Calculated properties

B4 ZnO
functional: r²SCAN
mean atomic volume: 11.9 Å3/atom
observed: volume 11.90 Å³/atom (298 K, diffraction)

tetragonal UNI [P4/nmm]
functional: r²SCAN+rVV10
mean atomic volume: 24.0 Å3/atom
observed: volume 24.43 Å³/atom (diffraction)

Na2VO2 [C2/m]
functional: r²SCAN
mean atomic volume: 13.8 Å3/atom

YB2 [I4/mmm]
functional: r²SCAN
mean atomic volume: 15.8 Å3/atom
observed: YB2 (P6/mmm): volume 12.12 Å³/atom (diffraction)

B2 ScRu [Pm-3m]
functional: PET-MAD-S 1.6 (machine-learned potential)
mean atomic volume: 16.3 Å3/atom
observed: volume 16.43 Å³/atom (diffraction)

rhombohedral Ba8Pd3 [R-3]
functional: r²SCAN
mean atomic volume: 46.2 Å3/atom

pyrite FeS2 [Pa-3]
functional: GGA-PBE
mean atomic volume: 13.2 Å3/atom
observed: volume 13.24 Å³/atom (diffraction)

tetragonal Ba2FeSbO6 [P4/mmm]
functional: r²SCAN
mean atomic volume: 13.4 Å3/atom